compound	space group	system	experiment	method	remark	result
Si6H12N3OP	R3m	-	-	rVV10	-	effective mass of electrons 0.72 m_0
PtOF2	Pca21	N on O's site, in equilibrium with the phases into which the crystal would decompose	-	r2SCAN+rVV10 with HSE06 band edges	-	defect formation enthalpy with the Fermi energy at midgap 2.06 eV
BiCu4Sr2Sb3	P-4m2	-	-	r2SCAN	-	5s orbital population per Sb atom (occupied states) 1.7; centre of gravity of the occupied Sb 5s states with respect to the Fermi energy -9.66 eV; 5p orbital population per Sb atom (occupied states) 4.2; centre of gravity of the occupied Sb 5p states with respect to the Fermi energy -3.09 eV
SnCa2O4	Imma	H interstitial defect, in the growth that favours it most	-	r2SCAN with HSE06 band edges	further charges may be stable	charge-state +1 formation energy (EF at the VB maximum) -1.63 eV; charge-state -1 formation energy (EF at the VB maximum) 5.17 eV
Sn3GeS4	Pm	-	-	r2SCAN+rVV10	-	shear modulus of elasticity 22.5 GPa; elastic modulus (E) 54.7 GPa; Poisson ratio 0.22; crystal density 4.89 g/cm^3; bulk modulus of elasticity 29.8 GPa; universal anisotropic index 1.6
BeCN2	I-42d	+1.5% biaxial strain in the (001) plane	-	HSE06+BSE	-	Eb (lowest direct exciton) 1.108 eV; energy of the lowest optically active exciton 5.009 eV; real part of the complex refractive index at 589 nm with excitonic effects 1.967
Pd2CaF6	C2/c	hole transport	-	HSE06 with spin–orbit coupling	-	thermoelectric power at 600 K and a carrier density of 1e+18 cm⁻³ 718 μV/K; thermoelectric power at 600 K and a carrier density of 1e+19 cm⁻³ 519 μV/K; thermoelectric power at 600 K and a carrier density of 1e+20 cm⁻³ 321 μV/K; thermoelectric power at 600 K and a carrier density of 1e+21 cm⁻³ 126 μV/K
beta-GaN	-	-	density 6.08 g/cm³ (zincblende); GaN (wurtzite, P63mc): cohesive energy 203 kcal/mol	r2SCAN	-	E_hull 7 meV atom⁻¹; atomisation energy per atom 4.46 eV per atom; crystal density 6.11 g/cm^3
CoZnSr3O6	C2/c	-	-	r2SCAN+U	-	strontium phonon band centre 153 cm^-1; zinc phonon band centre 158 cm^-1; cobalt phonon band centre 343 cm^-1; oxygen phonon band centre 389 cm^-1
wolframite-type GaTaO4	P2/c	O migration by the vacancy mechanism, charge: -2, path: the easiest that leads in all three directions	-	r2SCAN on a learned potential's paths	-	migration barrier Em for 3D percolation 1.83 eV
CuGa2O4H	Pmn2_1	-	-	the RPA on parting layers (on PBEsol's orbitals, with r2SCAN+D4's spacing and relaxation)	-	RPA interlayer binding energy 72.7 meV/Å^2
Bi5Ti3Cs	P6/mmm	(0001)-oriented surface	-	r2SCAN+rVV10	-	surface formation energy 0.3 J m⁻²
Fe2MgCu3O8	R-3m	-	-	r2SCAN	-	magnetisation μ0M 0.41 T; degree of spin polarisation at the Fermi energy 100 %
K2PbPuTe4	P2/m	-	-	r2SCAN+rVV10	-	minimum plutonium–tellurium bond distance d_min 3.04 Å; minimum lead–tellurium bond distance d_min 3.22 Å; minimum potassium–tellurium bond distance d_min 3.44 Å
amorphous In55Zn24Sn21 oxide	-	-	-	r2SCAN+rVV10	a learned potential made the glass; this method failed its lab check; its conductivities tend to be low	κAF(600 K) 0.880 W/mK
Au2MgO4	I4_1/a	-	-	r2SCAN with spin–orbit coupling	-	intrinsic charge-carrier density (ni, 900 K) 1.6e+16 per cm³
MgCuAg2	I4/mmm	(114) surface	-	r2SCAN	-	surface formation energy 1.1 J m⁻²
Rh2RuMg2Sc5	P4/mbm	-	-	r2SCAN	-	average partial charge on scandium by Bader partitioning 1.37 e; average partial charge on magnesium by Bader partitioning 0.64 e; average partial charge on ruthenium by Bader partitioning -2.75 e; average partial charge on rhodium by Bader partitioning -2.70 e
Li3SbO4	P2/c	vacant O site, site 4g at 0.26 0.14 0.02	-	r2SCAN with HSE06 band edges	further charges may be stable	spectral width of the emission at T = 300 K (e⁻ capture, initial q = +1) 0.75 eV
TaW3	P4/mmm	-	-	r2SCAN	-	Re εr at 633 nm wavelength -3.4; dielectric loss factor ε″ at 633 nm wavelength 23
tetragonal AlGaAs2 (100) [zincblende (110)] on orthorhombic BaB2Se6 (001)	-	-	-	r2SCAN+rVV10	-	work of separation 0.41 J m⁻²; minimum distance across the interface d_min 2.36 Å; interfacial dipole -0.82 eV
Sr2Ga2O5	Pbca	at 300 K	-	r2SCAN	-	median free path ℓ of the phonons that carry heat 42 nm; median speed of heat-carrying phonons 3.1 km/s; median lifetime of heat-carrying phonons 11 ps
PtMn	P4/mmm	-	ordered moment 4.3 μB (powder, for Mn, 295 K, neutron diffraction)	r2SCAN	-	near-Fermi-level density of states (DOS, window half-width ≈ 0.4 eV) 0.337 states/eV per atom; max. atomic spin moment ms 4.028 μ_B
a-Te-Se-As (38 at.% Se and 12 at.% As, balance Te)	-	-	-	r2SCAN+rVV10	a learned potential made the glass	mass per unit volume 5.178 g/cm^3; elastic modulus (E) 16.8 GPa; ⟨CN⟩ 2.24; average nearest-neighbor bond length 2.617 Å; formation energy per atom (E_form) 0.0717 eV per atom
Ti2Ga2Al	Cmc21	-	-	r2SCAN	-	3p orbital population per Al atom (occupied states) 2.2; centre of gravity of the occupied Al 3p states with respect to the Fermi energy -3.69 eV
Pu2O5	C2/c	-	-	r2SCAN+U	-	avg. Bader vol. (Pu) 15.7 Å³; avg. Bader vol. (O) 16.2 Å³
MgSO4	I-4	-	-	r2SCAN	-	electron DOS mass mde 0.60 m_0; 300 K effective density of conduction-band states NC 1.2e+19 per cm³; energy separation to the next conduction band 3.05 eV; valence-band hole effective mass 26 m_0; hole density-of-states effective mass 28 m_0; effective density of states in the valence band at 300 K 3.7e+21 per cm³
CrLaSe3	Pnma	(010)-oriented surface, 5.9 Å film	-	r2SCAN	-	max. atomic spin moment ms 3.177 μ_B
AuCdCsS2	Cmme	hole transport	-	HSE06 with spin–orbit coupling	-	thermoelectric power at 600 K and a carrier density of 1e+18 cm⁻³ 640 μV/K; thermoelectric power at 600 K and a carrier density of 1e+19 cm⁻³ 443 μV/K; thermoelectric power at 600 K and a carrier density of 1e+20 cm⁻³ 260 μV/K; thermoelectric power at 600 K and a carrier density of 1e+21 cm⁻³ 111 μV/K
CoK2F4	C2/m	-	-	r2SCAN+U	-	volume 15 A^3/atom
Ba4Ru3PoO12	C2/m	-	-	r2SCAN	-	valence-band separation Ev1 − Ev2 within the VBM spin channel 0.00 eV
PbSr2TeSe2	I4/mmm	-	-	HSE06	-	calculated VBM–CBM gap 1.7 eV